DFT results

## Fe2P3S [Pm, No. 6]
r²SCAN + SOC results
spin magnetisation: 0.05 T

## YSc3Al8 [R3m, No. 160]
r2SCAN results
field gradient Vzz (Y): -0.45 ×10²¹ V/m²
field gradient's asymmetry (Y): 0.00

## MoO3 [Pc]
r²SCAN+rVV10 and r²SCAN results
strongest Raman line: 645 cm-1
strongest Raman line percent of area: 12
strongest Raman line efficiency: 2000 ×10⁻⁹ per cm per sr
total Raman efficiency: 16000 ×10⁻⁹ per cm per sr
mean electronic permittivity: 5.52
observed: MoO3 (Pnma): electronic permittivity 5.31

## NaBeSb [P63/mmc, No. 194], holes
HSE06 + SOC results
Seebeck coefficient at 900 K (doping 1e+18 per cm³): 578 μV/K
Seebeck coefficient at 900 K (doping 1e+19 per cm³): 384 μV/K
Seebeck coefficient at 900 K (doping 1e+20 per cm³): 201 μV/K
Seebeck coefficient at 900 K (doping 1e+21 per cm³): 100 μV/K

## In2O3 (indium oxide) [Pbcn, No. 60], substitutional vanadium impurity at the indium site
r²SCAN with HSE06 band edges results
remark: further charges may be stable
zero phonon line (hole capture at charge +1): 1.83 eV
relaxation energy (hole capture at charge +1): 0.68 eV
mean phonon energy (hole capture at charge +1): 64 meV
lower bound on the Huang Rhys factor (hole capture at charge +1): 10.6
emission peak if radiative (hole capture at charge +1): 1.14 eV

## Co7Ni2 [Cmcm, No. 63], (311) surface
r2SCAN results
surface energy: 2.5 J/m²

## LiO [P63/mmc], started as wurtzite
PBEsol results
volume: 9 Å³ per atom

## Rb2ICl [Amm2, No. 38]
HSEsol results
hole mass (harmonic mean over directions): 1.701 m_e
shear modulus (Hill average): 6.03 GPa
Young's modulus (Hill average): 15.57 GPa
highest zone-centre vibration of the computed cell: 114.1 cm⁻¹
Poisson's ratio (Hill average): 0.291
longitudinal speed of sound in a polycrystal: 2.480 km/s

## MgZn2N2 [P-3m1, No. 164]
r²SCAN + SOC results
remark: The undoped crystal's own electrons and holes change the coefficient by 10 μV/K or more up to 10¹⁸ per cm³ at 600 K and up to 10¹⁹ at 900 K, and the second set's often at heavier doping and lower temperature too. Those values, of which some even have their sign reversed, hang on the gap, and on giving electrons and holes the same relaxation time. r2SCAN usually makes a gap too narrow. HSE06 gives these bands a gap of 1.45 eV
undoped conductivity over relaxation time (a, 600 K): 0.0073 ×10¹⁸ per Ω m s
undoped conductivity over relaxation time (a, 900 K): 0.12 ×10¹⁸ per Ω m s
undoped conductivity over relaxation time (c, 600 K): 0.0074 ×10¹⁸ per Ω m s
undoped conductivity over relaxation time (c, 900 K): 0.12 ×10¹⁸ per Ω m s

## CaSc2Ir3 [P4/mmm]
r2SCAN results
lowest optical phonon at the zone centre (negative if imaginary): 77.80 cm⁻¹

## Ca2AmNbO6 [Pc, No. 7]
r2SCAN results
computed least direct gap: 0.64 eV
computed band gap with spin-orbit coupling: 0.41 eV

## In2CrSnBr6 [P-1, No. 2]
r²SCAN+U+rVV10 shifted to the HSE06 gap results
refractive index at long wavelengths: 2.22
electronic permittivity: 4.91
refractive index at 589 nm: 2.34
birefringence at long wavelengths: 0.083
birefringence at 589 nm: 0.110
onset of direct absorption at 1 per μm: 2.87 eV

## CaNi2Si [P63/mmc, No. 194], (0001) surface, half a layer of Ca termination above Ni
r2SCAN results
tensile surface stress averaged over directions: -0.1 N/m

## Y5As4Te [Immm]
r²SCAN+rVV10 results
unscreened plasma energy of free electrons: 3.24 eV
least unscreened plasma energy over polarisations: 2.74 eV
lowest plasmon: 1.05 eV
width of clear window above plasmon: 0.45 eV
sunlight absorbed by an opaque piece: 64 %
daylight through a 10 nm film: 43 %

## Cs2MgU2Se6 [C2/m, No. 12]
r²SCAN+rVV10 results
energy of formation: -1.6 eV per atom

## ErPtSn [P-62m, No. 189]
r2SCAN results
mean Bader charge (Er): 1.68 e
mean Bader charge (Pt): -1.76 e
mean Bader charge (Sn): 0.08 e

## Rb3PtH5 [P4/mbm, No. 127]
r2SCAN results
highest phonon frequency: 2100 cm-1
mean phonon frequency: 564 cm-1
Debye temperature of the mean phonon frequency: 1082 K
widest phonon gap: 865 cm-1
zero point energy: 104.9 meV/atom
isochoric specific heat at 298 K: 0.318 J/(g K)

## Sc2CF2 [P-3m1], F on C's site, in the growth that favours it most
r²SCAN+rVV10 with HSE06 band edges results
remark: further charges may be stable
formation energy with Fermi level at valence band top (charge +3): -3.55 eV
formation energy with Fermi level at valence band top (charge +2): -2.08 eV
formation energy with Fermi level at valence band top (charge +1): -0.38 eV

## TlInP2Se6 [P-1, No. 2]
revPBE results
remark: it relaxed far from the starting structure
energy of formation: -0.3 eV per atom

## InSb (indium antimonide) [I4/m, No. 87], with the lattice vectors of InBi
r2SCAN results
remark: without LO-TO splitting
top optical phonon: 117 cm⁻¹
observed: unstrained InSb (zincblende, F-43m): highest zone-centre phonon 179.6 cm⁻¹ (300 K, polarized micro-Raman)

## Na3TmSc2Se6 [C2/m, No. 12]
r2SCAN results
remark: 4f levels left out
energy above hull: 3 meV/atom
density: 4.70 g/cm³

## NbNi5Cu2 [I4/mmm, No. 139]
r2SCAN results
computed band gap: 0.0 eV

## Ac2AuP2O [C2/m, No. 12]
r2SCAN results
electron density of states mass: 0.66 m_e
effective density of conduction states at 300 K: 1.3e+19 per cm³
distance to the next conduction band: 0.61 eV
hole mass: 0.36 m_e
hole density of states mass: 0.65 m_e
effective density of valence states at 300 K: 1.3e+19 per cm³

## ZrTiAs2 [R-3m, No. 166]
PET-OMat-S (machine-learned potential) results
shear modulus (Hill average): 48.01 GPa
Young's modulus (Hill average): 126.5 GPa
elastic constant C11: 179.0 GPa
elastic constant C12: 70.89 GPa
elastic constant C13: 98.78 GPa
elastic constant C33: 146.8 GPa